DFT results

C1 Cu2 Ta2 in R-3m by SevenNet-l3i5 (machine-learned potential) → atomic volume 13.9 A^3/atom
AlPO4 in Cmcm by DFT (r2SCAN) → atomic volume 9.6 A^3/atom; vs experiment: AlPO4 (P3121): volume = 12.89 Å³/atom (diffraction)
GeSiC2 in R3m by GFN1-xTB (tight binding) → atomic volume 12.7 A^3/atom
InGaZnO4 in R3m, +0.75% uniaxial strain along [1-100] by DFT (r2SCAN) → atomic volume 11.7 A^3/atom
Hf2 S3 Te1 in P3m1 by rev-vdW-DF2 → atomic volume 23.6 A^3/atom
Fe8Co in R-3 by DFT (r2SCAN) → atomic volume 11.6 A^3/atom
Ba5 Sb2 Te1 in Cmcm by r2SCAN+rVV10 → atomic volume 41.8 A^3/atom
MoO2(TeO3) in Cc by DFT (r2SCAN) → atomic volume 14.4 A^3/atom
Cd2 Hg2 S3 Te1 in P4mm by MACE-MPA-0 (machine-learned potential) → atomic volume 25.1 A^3/atom
Cd1 H2 I1 N1 in Pmma by r2SCAN+rVV10 → atomic volume 18.4 A^3/atom
magnetite (ferrosoferric oxide), -1.5% uniaxial strain along [001] by r2SCAN+rVV10 → atomic volume 10.7 A^3/atom; vs experiment: unstrained Fe3O4 (Fd-3m): volume = 10.56 Å³/atom (diffraction)
C4 Th3 U1 in Cmmm by DFT (r2SCAN) → atomic volume 18.3 A^3/atom
Na5 S4 V1 in Pbca by hybrid DFT (HSE06) → atomic volume 24.5 A^3/atom
BaAuCu in P-6m2 by hybrid DFT (HSE06) → atomic volume 27.2 A^3/atom
Ir1 La1 Rh1 in Imma by HSEsol → atomic volume 18.1 A^3/atom
Mg1 Sn2 Sr1 in Pnma by DFT (r2SCAN) → atomic volume 29.9 A^3/atom